Computed values

We ran RPA@r2SCAN on Pt2B (space group Pnnm, No. 58) and found that its ΔHf is -0.2 eV atom⁻¹.
As measured, MoF5 (C2/m) has a formation enthalpy of -1387 kJ/mol (alkaline hydrolysis calorimetry). When MoF5 (space group Pbcm) is calculated with r2SCAN+U+rVV10, the ΔHf is -2.6 eV atom⁻¹.
We ran PBEsol on Rh5AgSn2 (space group I41/amd) and found that its ΔHf is -0.2 eV atom⁻¹.
We ran LDA on ScPd2Si2 (space group I4/mmm) (remark: doubtful: it includes the strain energy of another functional's geometry) and found that its ΔHf is -0.9 eV atom⁻¹.
When CoZn4 (space group I4/mmm) is calculated with r²SCAN, the ΔHf is 0.0 eV atom⁻¹.
We ran HSE06 on NiYGe2 (space group Cmcm, No. 63) (remark: doubtful: it includes the strain energy of another functional's geometry) and found that its ΔHf is -0.8 eV atom⁻¹.
When Al3Co2Mo (space group P4/mmm, No. 123) is calculated with PBEsol, the ΔHf is -0.4 eV atom⁻¹.
We ran r2SCAN-L on Sc2GeSe (space group R-3m, No. 166) and found that its ΔHf is -1.4 eV atom⁻¹.
We ran LDA on Y2SiS (space group R-3m, No. 166) (remark: doubtful: it includes the strain energy of another functional's geometry) and found that its ΔHf is -1.5 eV atom⁻¹.
When Pt2NiB (space group Pnma, No. 62) is calculated with r²SCAN, the ΔHf is -0.2 eV atom⁻¹.
We ran r²SCAN on Cu8Ga (space group I4/mmm) and found that its ΔHf is 0.0 eV atom⁻¹.
When Ir3Ca2As (space group R-3m, No. 166) is calculated with TM, the ΔHf is -0.5 eV atom⁻¹.
When AcSiSe3 (space group P21/c, No. 14) is calculated with r2SCAN+D4, the ΔHf is -1.5 eV atom⁻¹.
When TaHfBa2O6 (space group Fm-3m, No. 225) is calculated with r²SCAN, the ΔHf is -3.4 eV atom⁻¹.
Experiment gives BaO (Fm-3m) a formation enthalpy of -548 kJ/mol (298.15 K). When rock-salt barium monoxide (space group Fm-3m, No. 225) is calculated with PBE+D3, the ΔHf is -2.6 eV atom⁻¹.
We ran r2SCAN+U on MoCa2Na3O6 (space group C2/m, No. 12) and found that its ΔHf is -2.4 eV atom⁻¹.
We ran r2SCAN+rVV10 on Hf2S3Te (space group Pm, No. 6) (remark: doubtful: it includes the strain energy of another functional's geometry) and found that its ΔHf is -1.6 eV atom⁻¹.
When In2B3Sb5 (space group R3m, No. 160) is calculated with LDA (remark: doubtful: it includes the strain energy of another functional's geometry), the ΔHf is 0.4 eV atom⁻¹.
When BaMg4Sn2Si (space group P4/mmm) is calculated with r²SCAN, the ΔHf is -0.4 eV atom⁻¹.
When MnTe3 (space group P21/m) is calculated with PET-OMat-S (machine-learned potential) (remark: doubtful: it includes the strain energy of another functional's geometry), the ΔHf is -0.1 eV atom⁻¹.
We ran r2SCAN+U on Mn12O7F17 (space group P1) and found that its ΔHf is -2.6 eV atom⁻¹.
When Na6CaCl8 (space group Fm-3m) is calculated with r²SCAN, the ΔHf is -2.2 eV atom⁻¹.
We ran r²SCAN on Mg3LaGe2 (space group C2/m, No. 12) and found that its ΔHf is -0.5 eV atom⁻¹.
We ran r²SCAN on IrCdSr3O6 (space group R-3c, No. 167) and found that its ΔHf is -2.2 eV atom⁻¹.
We ran HSE06 on Al3HfC2N2 (space group C2/m, No. 12) and found that its ΔHf is -0.4 eV atom⁻¹.
When tri-alpha-PbO2-type zinc tantalate is calculated with r²SCAN, the ΔHf is -2.8 eV atom⁻¹.
When AlGaTa (space group Cmcm, No. 63) is calculated with r²SCAN, the ΔHf is -0.3 eV atom⁻¹.
When Heusler SnPd2Sc is calculated with r²SCAN, the ΔHf is -0.9 eV atom⁻¹.
When CdPb4S5 (space group I4/m, No. 87) is calculated with PBEsol, the ΔHf is -0.5 eV atom⁻¹.
We ran r²SCAN on Rh8CoFe2 (space group C2/m, No. 12) and found that its ΔHf is 0.0 eV atom⁻¹.
We ran mBEEF on SnRh6Sb (space group Fm-3m, No. 225) and found that its ΔHf is -0.3 eV atom⁻¹.
When Sc3Nb2C4 (space group R-3m) is calculated with r²SCAN, the ΔHf is -0.7 eV atom⁻¹.